- Rb2CsKAg4S4 [C2/m], +2% biaxial strain in the (100) plane: HISS computed smallest direct gap 1.840 eV, energy relative to the unstrained cell 6.911 meV/atom, mean in-plane stress, positive in tension 1.939 GPa
- Ca4Cd2SbAsBi2 [Cm], using the Ca4Zn2SbAsBi2 cell parameters: HSE06 computed smallest direct gap 0.865 eV
- wurtzite BP: r²SCANh computed smallest direct gap 3.517 eV [measured: BP (F-43m): smallest direct gap = 4.25 eV (film, photo- and electroreflectance)]
- strontium scandium niobium oxide Sr2ScNbO6 [I4/m], using the Sr2FeNbO6 cell parameters: PBEsol computed smallest direct gap 3.206 eV
- Sr2Au2PAs [P-6m2], (11-20) surface, 11.0 Å film: HSE06 computed smallest direct gap 0.452 eV
- stannite CdCu2GeTe4, -0.8% uniaxial strain parallel to [001]: evGW@r²SCAN computed smallest direct gap 0.359 eV
- scandium copper gallium oxide ScCu2GaO4 [P-3m1]: DD-RSH-CAM computed smallest direct gap 4.799 eV
- γ-Si3N4: r²SCAN0 computed smallest direct gap 5.973 eV [measured: band gap = 5.05 eV (γ, spinel, direct)]
- Ge3Si [P-4m2]: LDA (remark: doubtful: the gap is so narrow that the bands may be crossed or inverted) computed smallest direct gap 0.493 eV
- Zn2Si2P3Sb [C2]: mTASK computed smallest direct gap 1.788 eV
- strontium yttrium oxide Sr3Y2O6 [I4/mmm]: HSE06 computed smallest direct gap 4.385 eV
- HgCdC4N4S4 [I-4], on the lattice of HgZnC4N4S4: r2SCAN computed smallest direct gap 2.933 eV [measured: unstrained HgCdC4N4S4 (I-4): band gap = 3.27 eV]
- PbZn2O3 [Immm], at 10 GPa: PBEsol computed smallest direct gap 1.815 eV
- SnCl2F [I4/mmm], pressurized to 4 GPa: PBEsol computed smallest direct gap 1.502 eV
- Ge3Si3N8 [R3]: evGW0@r²SCAN computed smallest direct gap 5.257 eV
- magnesium zirconium nitride MgZrN2 [Pnma], using the MgTiN2 cell parameters: HSE06 computed smallest direct gap 2.362 eV